Computed values

triclinic Cu2CdSnS2Se2 (space group P1), P1-type order, 50% pairs of dissimilar atoms | DFT-r2SCAN | ΔEf: -0.47 eV atom⁻¹
CH8N4O4S (space group P-1) | r²SCAN+rVV10 | electric field gradient (EFG) Vzz at carbon nuclei: 2.64 ×10²¹ V/m² | EFG asymmetry parameter η at the C site: 0.31 | electric field gradient (EFG) Vzz at sulfur nuclei: -1.04 ×10²¹ V/m² | EFG asymmetry parameter η at the S site: 0.79 | magnitude of CQ(S): 1.74 MHz | max. NQR freq. (S): 0.955 MHz
monoclinic Na4CuPd3O8 (space group C2/m) | DFT-HSE06 | computed band-gap energy: 2.24 eV
cubic Ac2Si3O9 (space group I23) | DFT-HSE06 | computed direct band gap: 3.09 eV
tetragonal LiCdZnInTe4 (space group I-4) | DFT-r2SCAN | computed band-gap energy: 1.68 eV
monoclinic Y6GeP2S3 (space group C2/m) | DFT-r2SCAN | interband imaginary permittivity ε″ at 3 eV: 6.3 | interband imaginary permittivity ε″ at 5 eV: 6.9
V2SbS (space group R3m) | DFT-HSE06 | electronic DOS in a window of about ±0.2 eV centered on the Fermi energy: 0.802 states/eV per atom | ⟨vF⟩: 3.058 10⁵ m/s
cubic CsNa4Au3F12 (space group Im-3) | DFT-r2SCAN | electric field gradient (EFG) Vzz at cesium nuclei: 0.00 ×10²¹ V/m² | electric field gradient (EFG) Vzz at sodium nuclei: 0.53 ×10²¹ V/m² | EFG asymmetry parameter η at the Na site: 0.00 | magnitude of CQ(Na): 1.34 MHz | max. NQR freq. (Na): 0.668 MHz | electric field gradient (EFG) Vzz at fluorine nuclei: 15.4 ×10²¹ V/m²
monoclinic Nb3VO5 (space group P2_1/m) | r²SCAN+U | computed band-gap energy: 0.00 eV
cubic TaCo (space group Pm-3m), keeping the VCo lattice | DFT-HSE06 | electronic DOS in a window of about ±0.2 eV centered on the Fermi energy: 0.227 states/eV per atom | spin polarisation of the electronic states near the Fermi level: 25.30 % | largest local magnetic moment (spin contribution): 1.705 μB
triclinic Ag2Al3 (space group P1) | DFT-r2SCAN | number of electrons in occupied 4d states per Ag atom: 9.7 | occupied Ag 4d band centre relative to EF: -5.81 eV | number of electrons in occupied 3p states per Al atom: 2.3 | occupied Al 3p band centre relative to EF: -4.32 eV
orthorhombic In6PAs4Sb (space group Pmm2) | DFT-r2SCAN | bulk modulus: 56 GPa
tetragonal Zr8RhPd3 (space group P4/mmm) | DFT-r2SCAN | mean Bader charge on rhodium atoms: -1.70 e | mean Bader charge on palladium atoms: -1.54 e
tetragonal CaPt4Ge2 (space group P4_2/mnm) | derived from r²SCAN and from the RPA on formation and cohesion (on r²SCAN's orbitals) | ΔEf(RPA) − ΔEf(DFT): 0.06 eV atom⁻¹
tetragonal Cs2NiBr5 (space group I4mm) | r²SCAN+U+rVV10 | shortest Ni–Br bond length: 2.41 Å | shortest Cs–Br bond length: 3.68 Å
orthorhombic SnGeSeS (space group Pmc2_1) | r²SCAN+rVV10 | bulk modulus: 32 GPa
rhombohedral SrB2S4 (space group R-3), +2% isotropic strain within the (0001) plane | DFT-HSE06 | average volume per atom: 23.5 A^3/atom [measured: unstrained SrB2S4 (R-3): volume 21.93 Å³/atom (diffraction)]
BiAl2Se4 (space group P4/nnc), at 300 K | r²SCAN+rVV10 | phonon thermal conductivity along the a axis: 2.5 W/(m·K) | lattice thermal conductivity along the b axis: 2.5 W/(m·K) | phonon thermal conductivity parallel to c: 4.9 W/(m·K)
a-Sb26Te53Se21 (at.%) | r²SCAN with HSE06's shift (remark: a learned potential made the glass; this method failed a lab check: Tauc gap, between like materials) | computed optical band gap Eg from the Tauc plot: 0.666 eV
triclinic SeAt (space group P-1) | r²SCAN+rVV10 | me* at 7° from [10−1]: 0.13 m₀ | me* at 29° from [101]: 0.88 m₀ | electron effective mass at 3° from the normal to the ac plane: 8.0 m₀
trigonal CoTiN2 (space group P3m1) | DFT-HSE06 (remark: doubtful: it includes the strain energy of another functional's geometry) | ΔEf: -0.54 eV atom⁻¹
cubic Y3Au3Sb4 (space group I-43d), holmium substituting for yttrium (Ho_Y), Δμ at the growth limit of lowest defect ΔHf | r²SCAN with HSE06 band edges | defect formation energy ΔHD,q (q = 0, EF = EV): 0.07 eV
HgZnSe2 (space group R3m) | r²SCAN+rVV10 | electric field gradient (EFG) Vzz at zinc nuclei: -0.57 ×10²¹ V/m² | EFG asymmetry parameter η at the Zn site: 0.00 | magnitude of CQ(Zn): 1.67 MHz | max. NQR freq. (Zn): 0.502 MHz
orthorhombic La3Cu(100) (space group Pnma), slab thickness = 3.5 Å | MACE-MPA-0 (machine-learned potential) | E_surf: 0.81 J m-2